First-principles data

Formula	Symmetry	Case	Method	Result	measured
rhombohedral KNaCl2	R-3m, No. 166	-	r2SCAN+rVV10	mean atoms-in-molecules (AIM) basin volume for K 20.4 Å³; mean atoms-in-molecules (AIM) basin volume for Na 9.5 Å³; mean atoms-in-molecules (AIM) basin volume for Cl 36.4 Å³	-
triclinic lead(II) hexanoate (C12H22O4Pb)	P-1, No. 2	-	r2SCAN+rVV10	occupation n_6s per Pb atom 1.9; occupied Pb 6s band centre relative to the VBM -4.96 eV; occupation n_6p per Pb atom 0.9; occupied Pb 6p band centre relative to the VBM -3.18 eV; occupation n_1s per H atom 0.7; occupied H 1s band centre relative to the VBM -4.41 eV	-
2H-CrS2	P63/mmc	-	r2SCAN+rVV10	CBM effective mass 4.40 m0	-
tetragonal zirconium germanate (ZrGeO4)	I41/a, No. 88	r2SCAN-optimized structure	RPA	K0 236 GPa	bulk modulus 238 GPa
rhombohedral Hf5CN4 (10-11) surface	R-3m, No. 166	terminated by a half layer of Hf, with N, Hf, N, Hf and C beneath	DFT (r2SCAN)	surface energy σ 2.6 J m-2	-
tetragonal distrontium rhodate (Sr2RhO4)	I41/acd, No. 142	-	DFT (r2SCAN)	B/G 2.25; speed of sound (longitudinal) 5.94 km/s; transverse elastic wave velocity vt 3.14 km/s; average sound velocity 3.51 km/s; ΘD 437 K; theoretical minimum κL 1.2 W/m·K	Debye temperature 440 K (roughly, from the low-temperature heat capacity, on a single crystal)
rhombohedral Li2GdIO6	R-3, No. 148	-	DFT (r2SCAN)	Curie-Weiss temperature θCW -0.53 K	-
MoSSe/PtTeS van der Waals heterostructure	-	-	r2SCAN+rVV10	binding energy per unit area 16.8 meV/Å²; interfacial distance 3.34 Å	-